With r2SCAN+rVV10, we obtain for KNa$_{2}$PuCl$_{6}$ (space group R3) a distance to the next valence band of its spin of 0.21 eV and a distance to the valence top of the other spin of 2.50 eV.
Calculations on NaTlF$_{2}$ (space group P4/nmm) with r2SCAN+rVV10 yield an electron density of states mass of 0.67 m_e, an effective density of conduction states at 300 K of 1.4e+19 per cm³, a distance to the next conduction band of 2.55 eV, a hole mass of 1.1 m_e, a hole density of states mass of 8.3 m_e and an effective density of valence states at 300 K of 6e+20 per cm³.
Calculations on NiAu$_{2}$Zn (space group Fm-3m) with r2SCAN+SOC yield a density of states within about 0.2 eV of the Fermi level of 0.454 states/eV per atom.
Calculations on a scandium monovacancy in B-type scandium(III) oxide (space group C2/m) (4i site at (0.19, 0, 0.14), under the growth conditions most favorable for the defect) with r2SCAN with HSE06 band edges (remark: further charges may be stable) yield a formation energy with Fermi level at valence band top (charge +3) of 2.92 eV, a formation energy with Fermi level at valence band top (charge +2) of 4.11 eV, a formation energy with Fermi level at valence band top (charge +1) of 4.37 eV, a formation energy with Fermi level at valence band top (charge 0) of 5.80 eV, a formation energy with Fermi level at valence band top (charge -1) of 6.63 eV and a formation energy with Fermi level at valence band top (charge -2) of 7.52 eV.
Calculations on TaCo$_{2}$Ru (space group P4/mmm) with r²SCAN (remark: With all its spins parallel, the crystal lies 63 meV per spin above this order in r2SCAN, which is far less than in the model. So its spins don't follow the model, and none of these values can be relied on) yield a mean spins with what they induce (Co) of 1.28 μB.
With r²SCAN, we obtain for SrInF5 (space group C2/c) a mean Bader charge (Sr) of 1.75 e, a mean Bader charge (In) of 2.22 e and a mean Bader charge (F) of -0.79 e.
With r²SCAN, we obtain for BaMg4Au2 (space group P42/mnm) (remark: metallic, and in good metals electrons carry most of the heat) a bulk over shear modulus of 2.23, a longitudinal sound speed of 3.59 km/s, a transverse sound speed of 1.90 km/s, a mean sound speed of 2.13 km/s, a Debye temperature of 220 K and a minimum lattice thermal conductivity of 0.50 W/(m K).
With r²SCAN, we obtain for Ti2Ta2Mo (space group C2/m) a states at the Fermi level per eV per atom of its element (Ti 3d) of 1.18, a states at the Fermi level per eV per atom of its element (Ta 5d) of 0.90 and a states at the Fermi level per eV per atom of its element (Mo 4d) of 0.54.
With r2SCAN+rVV10, we obtain for KNbTe$_{2}$ (space group R3m) a formation energy of -0.8 eV per atom.
Calculations on Y2PdPt (space group P21/m) with r²SCAN yield a states at the Fermi level of 0.60 per eV per atom.
Calculations on Al on Si's site next to C on Si's site in beta-Si3N4 (space group P63/m) with HSE yield a net spin moment (charge 0) of 1 μB, a net spin moment (charge -1) of 0 μB, a net spin moment (charge -2) of 1 μB and a net spin moment (charge -3) of 0 μB.
With r2SCAN+rVV10 with HSE06 band edges, we obtain for Ge(100) with a TiPtGe(110) overlayer, fit 2 a valence offset (film less substrate) of -0.563 eV and a conduction offset (film less substrate) of 0.271 eV.
Calculations on MnCu$_{3}$Au$_{3}$ (space group P6$_{3}$/m) with r²SCAN yield a resistivity times mean free path along worst axis of 16.1 ×10⁻¹⁶ Ω m².
Calculations on HgGa$_{4}$Sb$_{4}$Te(11-20) (space group R3m) (4.4 Å thick) with HSE yield a surface ionization energy of 5.3 eV.
With r²SCAN, we obtain for AgZn$_{2}$AlO$_{4}$ (space group I-42m) (remark: without LO-TO splitting) a highest zone-center phonon of 733 cm⁻¹.
Calculations on O as an interstitial at the interface of NiSi0.5Ge0.5(010) on Si0.5Ge0.5(001) (1.62×10¹⁴ per cm²) with HSE (remark: another sort of site lies lower; an idealized interface; the same calculation in r2SCAN failed its lab check) yield a segregation energy (from the interior of Si0.5Ge0.5) of -0.35 eV, a segregation energy (from the interior of NiSi0.5Ge0.5) of -3.02 eV, a partition energy (inside NiSi0.5Ge0.5 less inside Si0.5Ge0.5) of 2.67 eV and a shift of the electron barrier (doped less clean) of 0.04 eV.
With r²SCAN, we obtain for the (110) face of CaTiO$_{3}$ (calcium titanium oxide) (space group Cmcm) (terminated by 2 O, with O beneath, from the bulk band edges) a surface ionization energy of 6.6 eV.
With HSE06+D3, we obtain for C$_{6}$H$_{8}$O$_{4}$ (space group P1) (at 1 gigapascals) a volume of 8 Å³ per atom. As measured, C6H8O4 (P1) at ambient pressure has a volume of 9.21 Å³/atom (293 K, diffraction).
Calculations on CaBi$_{2}$SnO$_{6}$ (space group R3) with r²SCAN yield an electron effective mass of 0.97 electron masses.
With GGA-PBEsol, we obtain for La$_{2}$AlGaO$_{6}$ (space group R-3) a lowest optical phonon at the zone centre (negative if imaginary) of 22.38 cm⁻¹.
With r²SCAN, we obtain for Ni$_{3}$Si$_{2}$ (space group Pnma) a reflectance (450 nm) of 40 %, a reflectance (550 nm) of 54 %, a reflectance (633 nm) of 59 % and a reflectance (650 nm) of 60 %.
Calculations on Zr$_{2}$Mn$_{3}$Ge (space group P6$_{3}$/mmc) with r²SCAN yield a states at the Fermi level of 0.55 per eV per atom.
With r²SCAN, we obtain for La9In3O2 (space group P-3m1) a log moment slope with log volume of 3.22 and a hydrostatic bulk modulus of 50.8 GPa.
Calculations on La2Cu3Ga (space group Fmmm) with r²SCAN yield a nearest neighbours (Cu–Ga) of 2.48 Å, a nearest neighbours (Cu–Cu) of 2.50 Å and a nearest neighbours (La–Cu) of 3.14 Å.
Calculations on a-SiO$_{2}$/largely crystalline HfO$_{2}$ with a layer of (B,Y)O$_{x}$, B:Y = 50:50 with r²SCAN (remark: a learned potential made the glass) yield a threshold shift of -0.194 V, an added thickness of 2.341 Å and an energy per cation from its crystalline oxide of -0.055 eV.
Calculations on Rb$_{3}$RhH$_{6}$(110) (space group Fm-3m) (12.2 Å thick) with HSE yield a computed band gap of 3.2 eV.
Calculations on BaMg$_{4}$Ge$_{2}$ (space group P4$_{2}$/mnm) with r²SCAN yield an interband ε2 (3 eV) of 15 and an interband ε2 (5 eV) of 5.2.
Calculations on Mn$_{2}$TiGe (space group Fm-3m) (j: 0.95, double counting: fixed, bands: pbesol, kelvin: 600) with PBEsol+DMFT at 600 K with J = 0.95 eV and a fixed double counting, paramagnetic yield a paramagnet's gap by DMFT of 0.0 eV, a paramagnet's largest lasting local moment along one axis by DMFT of 2.26 μB and a largest instantaneous local moment along one axis by DMFT of 2.90 μB.
With r2SCAN+rVV10 with HSE06 band edges, we obtain for Va_{La} in SnCuLa3Se7 (space group P63, hexagonal) a unpaired electrons (charge -2) of 1 and a unpaired electrons (charge -3) of 0.00.
With r2SCAN with HSE06 band edges, we obtain for the CoSi$_{2}$/Si(110) interface, with Ir segregated at the interface (remark: this method failed its lab check) an electron barrier of 0.58 eV and a hole barrier of 0.54 eV.
With r²SCAN, we obtain for Sc$_{6}$SbP$_{3}$S$_{2}$ (space group C2/m) an elastic constant (C44) of 87.1 GPa, an elastic constant (C55) of 57.8 GPa, an elastic constant (C66) of 53.0 GPa, an elastic constant (C15) of 18.3 GPa, an elastic constant (C25) of -7.7 GPa and an elastic constant (C35) of -6.2 GPa.
Calculations on W3Mo2 (space group Fmmm) (-0.75% uniaxial strain along [001]) with EAM (force field) yield a volume of 16 Å³ per atom.